Computed values

crystal	symmetry	theory	remark	result	observed
tetragonal GaZr2	I4/mcm	LAK	-	E_f -0.53 eV atom⁻¹	formation enthalpy -0.553 eV per atom (by direct synthesis calorimetry)
CoAl (110) on TiCoSb (110)	-	r²SCAN+rVV10	this method failed a lab check: work of separation	interface separation energy 4.19 J/m^2	-